DFT results

When Y5Nb2O12 (yttrium niobium oxide) (C2/m, monoclinic) (biaxially strained by +1% in the (001) plane) is calculated with PBEsol+DMFT, the maximum dynamically screened moment of a d shell in the paramagnetic state is 0.125 μB, the maximum instantaneous local moment of a d shell is 1.412 μB and the mass enhancement factor is 1.205.

When LiCaCl3 (Cmc21) (+3.38% shear strain between [001] and [010]) is calculated with rev-vdW-DF2, the theoretical smallest direct gap is 5.388 eV.

We ran GGA-PBEsol on KNaNb2O6 (potassium sodium niobium oxide) (R3m, rhombohedral) and found that its K0 is 143 GPa. Measurements on KNaNb2O6 (alloy, Amm2) find a bulk modulus of 127.7 GPa (resonant ultrasound spectroscopy).

When Ba1 Ca1 O8 S2 (P-3m1, trigonal) is calculated with r²SCAN (remark: has imaginary modes), the high-frequency dielectric constant ε∞ is 2.41, the index of refraction is 1.55, the Δn is 0.014, the normal-incidence reflectance below the band gap is 0.047, the optical polarizability is 14.6 Å³ per formula unit and the ωLO,max is 1213 cm⁻¹.